Crystal & Symmetry & Case & Theory & Volume per atom [Å³/atom] & experiment \\
\hline
iridium trioxide (IrO3) & R-3c & - & r²SCAN & 10.6 & - \\
MnRh3IrGa3 & Fd-3m & - & r²SCAN & 13.7 & - \\
GeSi4 & C2/m & - & PET-OMAD-S (machine-learned potential) & 20.5 & - \\
Pd2SrSi2 & P4/nmm & - & MS-B86bl & 18.6 & - \\
InCuLa4 & C2/c & - & r²SCAN & 30.8 & - \\
zinc telluride (ZnTe) & P-3m1 & - & r2SCAN+D3(BJ) & 28.1 & ZnTe (F-43m): volume 28.08 Å³/atom (diffraction) \\
Ti5In11 & P4mm & - & r²SCAN & 20.5 & - \\
β-silicon carbide & - & (111) plane strained biaxially by -1% & GFN1-xTB (tight binding) & 11.1 & unstrained SiC (F-43m): volume 10.35 Å³/atom (diffraction) \\
CrHf4N5 & R-3m & - & r²SCAN & 11.1 & - \\
AgBiFe2O8 & P1 & - & r²SCAN & 12.7 & - \\
niobium disulfide (NbS2) & Pa-3 & - & DFT-LDA & 18.1 & - \\
PtPdAl3 & P-3m1 & randomly mixed alloy & r²SCAN & 15.9 & - \\
MgGa2SiN4 & I-42m & at 9 GPa & r²SCAN & 10.5 & - \\
Mn2Sc2O7 & Fd-3m & - & HSE & 9.9 & - \\
C7H5ClO2Ru & P2_1/c & - & r2SCAN+rVV10 & 12.3 & - \\
Ra2CuMn(P2O7)2 & P1 & - & r2SCAN+U & 13.8 & - \\
Ga3NiLa & I-4m2 & - & r²SCAN & 18.6 & - \\
BiY2TlO7 & P2_1/c & - & r²SCAN & 14.0 & - \\
beta-zinc orthoarsenite & - & - & r²SCAN & 15.4 & volume 15.22 Å³/atom (120 K, diffraction) \\
cubic vanadium monoxide & - & - & DFT-LDA & 8.7 & volume 8.57 Å³/atom (diffraction) \\
Al2RhHf & Cmcm & - & r²SCAN & 16.6 & - \\
HfSrSb2 & R-3m & - & mBEEF & 29.7 & - \\
NiHf6Ge2 & P-62m & uniaxial strain ε = -0.5% along [0001] & PET-OMAD-S (machine-learned potential) & 18.5 & - \\
C3H8ClNO2 & P2_12_12_1 & - & r2SCAN+rVV10 & 10.3 & volume 10.90 Å³/atom (diffraction) \\
BaNiO3 & P63mc & -1% biaxial strain in the (10-10) plane & PET-OMat-S (machine-learned potential) & 13.4 & unstrained BaNiO3 (P63mc): volume 13.20 Å³/atom (diffraction) \\
CsInO2 & R-3m & - & PBEsol+D3 & 16.4 & - \\
Zn2MgAs2 & P-3m1 & - & r²SCAN & 19.0 & - \\
Cu6NbTi & P4/mmm & - & GGA-PBEsol & 12.7 & - \\
Ga5InCa4Si2 & Imm2 & - & HSE12s & 23.6 & - \\
Al5CuNiSr & Imm2 & - & r²SCAN & 17.6 & - \\
RhRu3 & P6_3/mmc & - & r²SCAN & 13.6 & - \\
CaB6 & Pm-3m & - & LAK & 10.2 & volume 10.17 Å³/atom (diffraction) \\